First-principles data

trigonal SrZn₂N₂ (P-3m1) by GGA-PBEsol -> lowest zone-centre optic mode frequency (negative when imaginary) 129.2 1/cm, orientation-averaged linear thermal expansion coefficient αL(300 K) 12.02 ppm/°C, linear thermal expansion coefficient perpendicular to the c axis at 300 K 10.95 ppm/°C, linear expansion coefficient α∥c at 300 K 14.16 ppm/°C, Grüneisen γ(300 K) 1.641, Cp at 300 K 108.95 J/(mol K)
Ni6Ga4MgAl (I4/mmm) by PBEsol+DMFT -> electronic specific heat coefficient 16.24 mJ/(mol K²)
monoclinic Sr₅Al₂Si₇ (C2/m) by r2SCAN meta-GGA -> E_above_hull 22 meV per atom, E_coh per atom 3.93 eV atom⁻¹, DOS at the Fermi level 0.31 per eV per atom, γ_bare 10.2 mJ/(mol K²), density 3.27 g/cm3
monoclinic Sc₃RuSi₃ (C2/m) by r2SCAN meta-GGA -> E_above_hull 9 meV per atom, E_coh per atom 5.54 eV atom⁻¹, DOS at the Fermi level 0.42 per eV per atom, γ_bare 6.93 mJ/(mol K²), density 4.36 g/cm3
rhombohedral BaRu₂O₅ (R3m) by PET-OMat, harmonic, at constant volume, on a structure that the potential relaxed and DFT didn't -> harmonic heat capacity at 298 K by a learned potential 160.0 J/(mol K)
tetragonal Ta₄ZnGa (P4/mcc) by r2SCAN meta-GGA -> E_above_hull 34 meV per atom, E_coh per atom 6.19 eV atom⁻¹, DOS at the Fermi level 0.57 per eV per atom, γ_bare 8.04 mJ/(mol K²), density 14.32 g/cm3, formation energy with SOC -0.176 eV atom⁻¹
tetragonal In₄GeS₃ (I4/mmm) by r2SCAN meta-GGA -> E_above_hull 102 meV per atom, E_coh per atom 3.23 eV atom⁻¹, DOS at the Fermi level 0.24 per eV per atom, γ_bare 4.56 mJ/(mol K²), density 5.89 g/cm3
monoclinic Co4Al13 (C2/m) by r2SCAN meta-GGA -> E_above_hull 5 meV per atom, E_coh per atom 4.20 eV atom⁻¹, DOS at the Fermi level 0.31 per eV per atom, γ_bare 12.2 mJ/(mol K²), density 4.09 g/cm3; vs experiment: Co4Al13 (orthorhombic, Pmn21): density = 3.966 g/cm³ (single crystal, X-ray)
orthorhombic trinickel disulfide (Ni3S2) (Cmcm) by PBEsol+DMFT -> electronic specific heat coefficient 12.840 mJ/(mol K²); vs experiment: Ni3S2 (R32): Sommerfeld coefficient = 8.1 mJ/(mol K²) (at low temperatures, by heat-pulse calorimetry)
monoclinic Na₃SnSi₃O₉F (C2/m) by r2SCAN meta-GGA -> vibrational entropy at 50 K 20 J/(mol K), vibrational entropy at 100 K 76 J/(mol K), vibrational entropy at 200 K 202 J/(mol K), vibrational entropy at 298 K 308 J/(mol K), vibrational entropy at 600 K 546 J/(mol K), vibrational entropy at 1000 K 746 J/(mol K)
orthorhombic Y₃Os₄Si₁₂ (Cmce) by r2SCAN meta-GGA -> E_above_hull 22 meV per atom, E_coh per atom 5.90 eV atom⁻¹, DOS at the Fermi level 0.20 per eV per atom, γ_bare 8.9 mJ/(mol K²), density 7.40 g/cm3, formation energy with SOC -0.577 eV atom⁻¹
Ti7SiN8 (Fm-3m) by r2SCAN meta-GGA -> Cv(50 K) 16 J/(mol K), Cv(100 K) 86 J/(mol K), Cv(200 K) 218 J/(mol K), Cv(298 K) 291 J/(mol K), Cv(600 K) 366 J/(mol K), Cv(1000 K) 387 J/(mol K)